Simulation summary

IrNiRhW [I4̄m2] was studied in r2SCAN, where its reflectivity for light of wavelength 450 nm equals 61 %, its reflectivity for light of wavelength 550 nm equals 56 %, its reflectivity for light of wavelength 633 nm equals 58 % and its reflectivity for light of wavelength 650 nm equals 58 %.

MgSb₂Sr [I4/mmm] was studied in r2SCAN+rVV10, where its dip position in the reflection spectrum equals 600 nm and its dip reflectance equals 20 %.

Ag2Zn [P-3m1] was studied in r2SCAN, where its mean atomic volume equals 16.2 A^3/atom.

YCu8In3 [R3m] was studied in r2SCAN, where its 5p-projected electron count per In site in the occupied bands equals 2.6 and its occupied In 5p band centre relative to EF equals -3.53 eV.

O on N's site in amorphous Si4O5N2 (mean over sites, Fermi level at the valence band's top, against O2 molecules and N2 molecules) was studied in HSE06 (remark: this method failed its lab check in oxides; a learned potential made the glass; HSE06 spreads holes too much in silica; a lower structure may be missing), where its formation energy in charge state +1 equals -4.23 eV and its formation energy in charge state 0 equals -1.20 eV.

A fluorine-on-oxygen antisite (F_O) in Ba₂F₂O₉Ti₄ [C2/m] (4i Wyckoff site with reduced coordinates (0.12, 0, 0.35)) was studied in r2SCAN with HSE06 band edges (remark: further charges may be stable), where its ZPL position for hole capture by a center of charge 0 equals 3.54 eV, its dFC (hole capture, initial charge state 0) equals 0.86 eV, its average phonon energy for hole capture in charge state 0 equals 83 meV, its lower bound on the HR factor for hole capture at charge 0 equals 10.3, its classical barrier for nonradiative hole capture in charge state 0 equals 2.10 eV and its vertical emission energy for radiative hole capture by the 0 state equals 2.68 eV.

Mn3Ni12Zn [P4/mmm] was studied in r2SCAN, where its ΔEf equals -0.18 eV/atom.

Within r2SCAN, C₃Dy₂U [C2/m] is found to have a G of 88 GPa and a Young's modulus of elasticity of 223 GPa.

Zr5RuRh4 [P4/mmm] was studied in r2SCAN, where its real permittivity ε′ at 633 nm equals -1.4 and its ε2 at 633 nm equals 12.

Within r2SCAN, Co4Pt [I4/m] is found to have an elastic modulus c16 of -32.5 GPa.

CaFeLaO₆Ti [Pc] was studied in r2SCAN+U and HSE06, where its highest longitudinal-optic (LO) polar mode frequency equals 747 cm-1.

Within r2SCAN+rVV10 with HSE06 band edges, interstitial H in AgZnGaTe3 [Cm] (in the growth that favours it most) is found to have a formation energy with the Fermi level at midgap of 1.80 eV.

Within PBEsol, infinite-layer LaNiO₂ (-1.6% equibiaxial strain in (001)) is found to have a mean atomic volume of 12.4 A^3/atom.

Within PBEsol0, β-PbO2 [P42/mnm] is found to have a mean atomic volume of 13.5 A^3/atom. Experiment gives PbO2 (P42/mnm) a volume of 13.88 Å³/atom (diffraction).

the bismuth oxyiodide/MoSi₂N₄ vdW heterojunction was studied in r2SCAN+rVV10, where its binding energy Eb equals 15.38 meV Å⁻², its d_interlayer equals 3.52 Å and its interfacial dipole equals 0.048 eV.

Within r2SCAN+rVV10, I₂K [C2/m] is found to have a conduction-band density-of-states effective mass of 4.0 m0, a NC (300 K) of 2e+20 per cm³, an energy separation to the next conduction band of 2.38 eV, a hole effective mass mp* of 0.59 m0, a hole DOS effective mass of 2.8 m0 and a 300 K effective density of valence-band states NV of 1.1e+20 per cm³.